First-principles data

Calculations on Nb2O5 (100) with a Pd (111) overlayer with r²SCAN+rVV10 yield an interfacial separation of 2.05 Å.
Calculations on CoBiSe (Pmn21) (on the lattice of CoBiTe) with DFT-HSE06 (remark: without LO-TO splitting) yield a highest optical phonon frequency at Γ of 231 cm-1.
With DFT-r2SCAN, we obtain for Y2SbTe (P4/mmm) an atomic volume of 29.5 Å³/atom.
Calculations on LuPt2Si2 (I4/mmm, tetragonal) with DFT-r2SCAN yield a bare intraband plasma frequency ħω_p of 5.18 eV, a smallest principal Drude plasma energy ħω_p of 4.80 eV, a first (lowest) plasmon energy of 17.06 eV, a −ε′/ε″ (633 nm) of 0.30, a percentage of solar radiation absorbed by an opaque slab of 41 % and a luminous transmittance of a 10 nm thick film of 33 %.
With DFT-r2SCAN, we obtain for PuIr4B4 (P4_2/n, tetragonal) a N_6d(EF) of Pu in states/(eV·Pu atom) of 0.22, a N_5f(EF) of Pu in states/(eV·Pu atom) of 0.71, a N_5d(EF) of Ir in states/(eV·Ir atom) of 0.28 and a N_2p(EF) of B in states/(eV·B atom) of 0.079.
Calculations on Ba7Au3 (P6_3mc, hexagonal) with DFT-r2SCAN yield a dNN(Ba–Au) of 3.28 Å.
Calculations on Mg3InTe4 (I-42m, tetragonal) with r²SCAN+rVV10 yield an electric field gradient Vzz at In of -0.13 ×10²¹ V/m², a ηQ(In) of 0.00, an abs(CQ) for In of 2.47 MHz, a highest ν_NQR(In) of 0.412 MHz, an electric field gradient Vzz at Te of 12.5 ×10²¹ V/m² and a ηQ(Te) of 0.20.
With DFT-r2SCAN, we obtain for A15 Ti3Ir (Pm-3n, cubic) a DOS at the Fermi level (SOC included) of 0.95 per eV per atom and a cohesion energy calculated with SO coupling of 5.71 eV/atom.
Calculations on Heusler Co2TiSn (Fm-3m) with DFT-r2SCAN yield a total magnetic moment per atom of 0.50 Bohr magnetons per atom. As measured, Co2TiSn (Fm-3m) has a saturation moment per atom of 0.49 μB.
Calculations on FeCoGe4 (Cmmm, orthorhombic) with DFT-r2SCAN yield a density of states within about 0.4 eV of the Fermi energy of 0.241 states/eV per atom, a spin polarisation near the Fermi level of 67.69 % and a largest on-site spin moment of 0.819 μ_B.
Calculations on AgBi5Se8 (F-43m, cubic) with r²SCAN+rVV10 yield a phonon cutoff frequency of 191 cm-1, a mean phonon frequency of 97 cm-1, a Debye temperature from the mean phonon frequency of 186 K, a widest phononic band gap of 8 cm-1, a zero-point energy (ZPE) of 18.1 meV atom⁻¹ and a specific heat cv at 298 K of 0.191 J/g·K.
With OFR2, we obtain for WOBr3 (tungsten oxytribromide) (C2/m, monoclinic) (+2% uniaxial strain along [100]) a density of states within about 0.2 eV of the Fermi energy of 0.942 states/eV per atom.
Calculations on IrV2O5 (Pm, monoclinic) with r²SCAN+U yield a formation energy from the elements of -1.97 eV/atom.
Calculations on tetragonal AcOCl (001) with a cubic KCl (110) overlayer, fit 2 with r²SCAN+rVV10 with HSE06 band edges yield a valence band offset Ev(film) − Ev(substrate) of -0.636 eV and a conduction band offset Ec(film) − Ec(substrate) of 0.267 eV.
Calculations on Ni15O28 (P1) with r²SCAN+U yield a K/G of 1.46, a speed of longitudinal sound waves of 5.22 km/s, a shear sound velocity of 3.13 km/s, an average acoustic velocity of 3.46 km/s, a θ_Debye of 471 K and a κph,min of 1.3 W/mK.
Calculations on tetragonal potassium hexafluoroantimonate (P4_2/mcm, tetragonal) with DFT-r2SCAN yield an effective mass of electrons in the (001) plane of 0.91 m_0 and a conduction-band effective mass along c of 0.97 m_0.